Calculated properties

* Tl2TiF6 (space group P-3m1): r²SCAN+rVV10 total magnetic moment per atom 0.00 μB/atom
* α-Na2MoO4: r2SCAN self-trapped hole (STH) binding energy 0.64 eV, depth of the hole polaron level 1.62 eV
* KGaO2 (space group I-42d): r2SCAN volumetric mass density 3.89 g/cm³, energy above the lowest-energy combination of other phases -139 meV/atom, E_coh 4.39 eV/atom [observed: KGaO2 (Pbca): density = 3.78 g/cm³]
* L1₁-ordered PtCu: r2SCAN D(E) averaged from about 0.2 eV below to about 0.2 eV above EF 0.388 states/eV per atom, mean Fermi velocity ⟨vF⟩ 8.033 10⁵ m/s
* SnGeSi2O8 (space group Pm): PBE formation energy per atom -1.98 eV/atom
* LaSnPb2 (space group P4/mmm): LDA polycrystalline shear wave velocity 1.683 km s⁻¹, Debye temperature (elastic) 185.6 K
* Na2SrGeO4 (space group Cmc2_1): G₀W₀@r²SCAN (with r²SCAN's spin-orbit coupling added) calculated smallest direct gap from G0W0 with spin-orbit coupling 6.18 eV, lowest direct bandgap relative to the fundamental bandgap (one-shot GW with spin-orbit interaction) 0.00 eV
* Zn2PBr (space group R3m), two-dimensional structure, 1L nanosheet: rVV10 (remark: doubtful: it includes the strain energy of another functional's geometry) formation energy per atom -0.43 eV/atom
* Ba2AgTa3O10 (space group C2/m): r²SCAN+rVV10 formation energy per atom -2.98 eV/atom
* WMo3O12 (space group Pm), N_O center (site 10 of 12), 8.33% N substitution: rVV10 unit-cell parameter a 3.926 Å, b 3.743 Å, unit cell dimension c 14.15 Å, ⟨dNN⟩ at the dopant site 1.845 Å, ΔV_atom/V_atom 0.813 %
* sphalerite (ZnS), -1% [111] uniaxial strain: AM05 volume 19.2 Å3/atom [observed: unstrained ZnS (F-43m): volume = 19.84 Å³/atom (diffraction)]
* K3SbS4 (space group I-43m): r2SCAN electronic dielectric constant 3.81
* Fe2UO6 (space group C2/m): r2SCAN total magnetic moment per atom 0.00 μB/atom
* NaBiS2 (space group R-3m): PBEsol bulk elastic modulus 44 GPa
* Pb3CdTe4 (space group R-3m): PBEsol (remark: doubtful) mean clamped-ion dielectric constant 28.95, isotropically averaged refractive index n(λ → ∞) 5.380
* TlLu6Sc5O18 (space group P21/c): r2SCAN volumetric mass density 8.02 g/cm³, energy above the lowest-energy combination of other phases 62 meV/atom, E_coh 6.85 eV/atom